Calculated properties

rock-salt RbBr (Fm-3m) by revTPSS => compressional wave velocity v_p 2.50 km/s, transverse sound speed c_T 1.40 km/s, Debye characteristic temperature 129 K; vs expt.: longitudinal speed of sound = 2.59 km/s (at 298 K), transverse speed of sound = 1.387 km/s (rock salt, single crystal, 295 K, Hill average of single-crystal constants, ultrasonic pulse), Debye temperature = 131 K
AlB2N3 (P3m1, No. 156) by HSE06 => calculated band gap E_g 4.48 eV
Hg6Si2O7 (C2/m) by r²SCAN => static relative permittivity 11.2
Ca2YCu2 (P4/mbm, No. 127) by r²SCAN => G 20.7 GPa, Young's modulus 53.7 GPa, Poisson's ratio ν 0.30, crystal density 3.93 g/cm^3, bulk modulus of elasticity 44.1 GPa, universal anisotropic index 0.33